| Crystal | Symmetry | Case | Theory | Remark | Result | measured |
|---|---|---|---|---|---|---|
| thorium mononitride (111)/SiGe(110) | - | - | r²SCAN+rVV10 | this method failed a lab check: work of separation | interface separation energy 2.95 J/m2 | - |
| AuPd₂Sr₄ | R3m, No. 160 | ordered R3m structure with 75% unlike-atom pairs | PET-OMat-S (machine-learned potential) | - | G_Hill 13.90 GPa; polycrystalline Young's modulus (Hill) 36.33 GPa; ω_max(Γ) of the simulation cell 129.3 cm-1; relative energy vs. the R3̄m ordering with 100% heteroatomic pairs -2.728 meV/atom; Poisson's ratio (Hill) 0.307; longitudinal sound speed in the polycrystalline material 2.933 km/s | - |
| HfMo₈Zr₃ | R3m, No. 160 | - | DFT (r2SCAN) | - | intensity reflection coefficient at 450 nm 62 %; intensity reflection coefficient at 550 nm 65 %; intensity reflection coefficient at 633 nm 64 %; intensity reflection coefficient at 650 nm 64 % | - |
| SrPb5Se6 | C2/m | at 1.5 GPa | PET-OMAD-S (machine-learned potential) | - | volume per atom 27.9 Å3/atom | - |
| Cr₅V | Cmmm, No. 65 | Vac(Cr)× (next to 8 Cr), 24 atoms/cell | mTASK | - | average DOS within approximately ±0.4 eV of the Fermi level 0.650 states/eV per atom | - |
| F₄PdSr | I4/mcm, No. 140 | K(Sr), sublattice concentration 1/4 | DFT (r2SCAN) | - | total spin moment per cell 1 μB; max. atomic spin moment m_s 0.193 μB | - |
| AuGeY | Imm2, No. 44 | - | DFT (r2SCAN) | - | closest Au–Ge contact distance 2.56 Å; closest Y–Ge contact distance 3.06 Å; closest Y–Au contact distance 3.08 Å | - |
| Ag2Ga2Te3Se | C2 | holes | r²SCAN+SOC | The undoped crystal's own electrons and holes change the coefficient by 10 μV/K or more up to 10¹⁸ per cm³ at 900 K, and the second set's often at heavier doping and lower temperature too. Those values hang on the gap, and on giving electrons and holes the same relaxation time. r2SCAN usually makes a gap too narrow. HSE06 gives these bands a gap of 1.11 eV | max. power factor/τ (Seebeck magnitude ≥ 100 μV/K, T = 300 K) 4.6 ×10¹⁰ W/(m K² s) | - |
| Ca₃La₂Y₂ | Cmmm, No. 65 | - | DFT (r2SCAN) | - | calculated density 3.52 g cm⁻³ | - |
| Bi₂SbTe₃ | P3̄m1, No. 164 | - | r²SCAN+rVV10 | - | mean Bader basin volume V_Bader of Bi 27.3 Å3; mean Bader basin volume V_Bader of Sb 33.5 Å3; mean Bader basin volume V_Bader of Te 39.0 Å3 | - |
| CuHfRhSn | F4̄3m, No. 216 | - | DFT (r2SCAN) | - | Pugh's ductility index (B/G) 6.81; speed of longitudinal sound waves 4.15 km/s; transverse wave speed c_T 1.45 km/s; Debye velocity 1.65 km/s; Debye temp. 193 K; minimum lattice thermal conductivity κ_min 0.61 W/(m K) | - |
| MoPt₃Zn₂ | P4/mmm, No. 123 | - | DFT (r2SCAN) | - | closest Pt–Zn contact distance 2.67 Å; closest Mo–Pt contact distance 2.76 Å | - |
| Y2ZrInC | P4/mmm | - | DFT (r2SCAN) | - | Im ε_inter at ħω = 0.5 eV 0.20; Im ε_inter at ħω = 0.75 eV 1.0; Im ε_inter at ħω = 1 eV 3.9; Im ε_inter at ħω = 1.25 eV 11; Im ε_inter at ħω = 1.5 eV 17; Im ε_inter at ħω = 2 eV 23 | - |
| BiCu₂La₅ | I4/mcm, No. 140 | - | DFT (r2SCAN) | - | closest La–Cu contact distance 3.09 Å; closest La–Bi contact distance 3.37 Å | - |
| Cs₃O₃Sb | P2₁3, No. 198 | - | r²SCAN+rVV10 and r²SCAN | - | vibrational frequency with the highest IR intensity 599 cm-1; IR intensity of the most intense mode 1177 km/mol; ΣI_IR 2511 km/mol; max. polar LO freq. 672 cm-1 | - |
| BHKO₉P₂V | P1̄, No. 2 | - | r²SCAN+U | - | volume per atom 11.5 Å3/atom | volume = 11.39 Å³/atom (295 K, diffraction) |
| BaAl2Br8 | P2/c | - | r²SCAN+rVV10 | - | number of 5p electrons per barium atom in filled states 6.0; centroid of the occupied Ba 5p PDOS (E_VBM = 0) -11.35 eV; number of 3p electrons per aluminum atom in filled states 1.6; number of 4p electrons per bromine atom in filled states 5.5; centroid of the occupied Br 4p PDOS (E_VBM = 0) -1.35 eV | - |
| CS₃Sc₈Te₄ | R3̄m, No. 166 | - | DFT (r2SCAN) | - | Im ε_inter at ħω = 0.5 eV 34; Im ε_inter at ħω = 0.75 eV 21; Im ε_inter at ħω = 1 eV 16; Im ε_inter at ħω = 1.25 eV 12; Im ε_inter at ħω = 1.5 eV 11; Im ε_inter at ħω = 2 eV 9.9 | - |
| Ni(111) on SiO2(110) (rutile structure) | - | - | r²SCAN+rVV10 with HSE06 band edges | - | n-type Schottky barrier 4.79 eV | Ni on SiO2 (amorphous): Schottky barrier for electrons = 3.65 eV (film, metal Fermi level to SiO2 conduction band edge) |
| Ag2MgGeO4 | I-4 | Nd on Ag's site, site 2c at 0 0.5 0.25, in equilibrium with the phases into which the crystal would decompose | r²SCAN with HSE06 band edges | further charges may be stable | formation energy E_f of the defect with charge +2 for a Fermi level at the top of the valence band -0.70 eV; formation energy E_f of the defect with charge +1 for a Fermi level at the top of the valence band 1.09 eV; formation energy E_f of the defect with charge 0 for a Fermi level at the top of the valence band 3.02 eV | - |
| Sc₅Sn₃Zn | P6₃/mcm, No. 193 | - | DFT (r2SCAN) | - | volume-normalised absorption cross-section of a small spherical particle in water over 400–700 nm 18 μm²/μm³; volume-normalised absorption cross-section of a small spherical particle in water over 700–1350 nm 5.7 μm²/μm³ | - |
| Br₈Co₂Cs₃K | P3̄m1, No. 164 | - | r²SCAN+U+rVV10 | - | volume per atom 37.8 Å3/atom | - |
| TiPd5Ge | P4/mmm | - | DFT (r2SCAN) | - | bulk modulus K 178 GPa | - |
| bismuth selenoiodide | Pnma, No. 62 | - | r²SCAN+rVV10 and r²SCAN | - | Fröhlich α (electrons) 1.36; stabilisation energy of the electron polaron 18 meV; polaron-renormalized electron effective mass 0.41 m_e; hole polaron coupling constant (Froehlich alpha) 2.35; binding energy of the hole polaron 32 meV; hole-polaron mass m_pol 1.4 m_e | - |
| Hg₄Mg₂SSe₅ | Cm, No. 8 | +1.5% (100) biaxial strain | DFT-PBEsol | - | lowest Γ-point phonon frequency excluding acoustic modes (imaginary reported as negative) 24.09 cm-1 | - |
| Ba4Bi3SiO12 | R-3 | wavelength: 555, thickness: 200 | DFT (r2SCAN) | - | a* 15; color coordinate b* 2; chroma √(a*² + b*²) 15; solar absorptivity of a planar surface 78 %; luminous transmittance in daylight (200 nm film) 4 %; width of the photon-energy range with indefinite permittivity 0.00 eV | - |
| Ir₂MnRh | P4/mmm, No. 123 | - | DFT (r2SCAN) | - | rigidity modulus 147 GPa; E-modulus 371 GPa; Poisson coefficient 0.27; calculated density 16.3 g cm⁻³; K 264 GPa; universal anisotropy 0.49 | - |
| Rh5IrPd2 | I4/mmm | - | DFT (r2SCAN) | metallic, and in good metals electrons carry most of the heat | Pugh's ductility index (B/G) 2.02; speed of longitudinal sound waves 5.63 km/s; transverse wave speed c_T 3.07 km/s; Debye velocity 3.43 km/s; Debye temp. 423 K; minimum lattice thermal conductivity κ_min 1.1 W/(m K) | - |
| Mg₅O₆Zn | C2/m, No. 12 | Znᵢ | r²SCAN with HSE06 band edges | further charges may be stable | 0–0 transition energy for hole capture starting from charge state +1 3.88 eV; Franck–Condon shift for hole capture at charge +1 1.19 eV; ⟨ħω⟩ (h⁺ capture, initial q = +1) 74 meV; lower bound to the Huang-Rhys S factor for hole capture at a centre in charge state +1 15.9; crossing-point barrier for nonradiative multiphonon hole capture by the center in charge state +1 1.53 eV; emission peak energy for radiative hole capture in charge state +1 2.70 eV | - |
| C10H9Cl2N3Zn | P-1 | - | r²SCAN+rVV10 | - | electron effective mass m_n* (density of states) 7.0 m_e; effective DOS N_c (T = 300 K) 4.7e+20 cm^-3; gap to the next-higher conduction band 0.01 eV; effective mass (holes) 7.9 m_e; m*_DOS,h 7.3 m_e; effective DOS N_v (T = 300 K) 5e+20 cm^-3 | - |
| Co₄Mn₃Ti | Im3̄m, No. 229 | - | DFT (r2SCAN) | - | unscreened intraband plasma energy 4.28 eV; lowest plasmon energy ħω_pl 9.37 eV; opaque-surface solar absorptance α_sol 47 %; daylight transmittance of a 10 nm film 18 %; ⟨ε_2^inter⟩ (800–2500 nm) 19 | - |
| Bi2GeO5 | Cmc21 | -0.75% biaxial strain in the (100) plane | DFT-PBEsol | - | lowest Γ-point phonon frequency excluding acoustic modes (imaginary reported as negative) 61.55 cm-1; ⟨ε_∞⟩ 5.456; static refractive index n(0) averaged over directions 2.336 | - |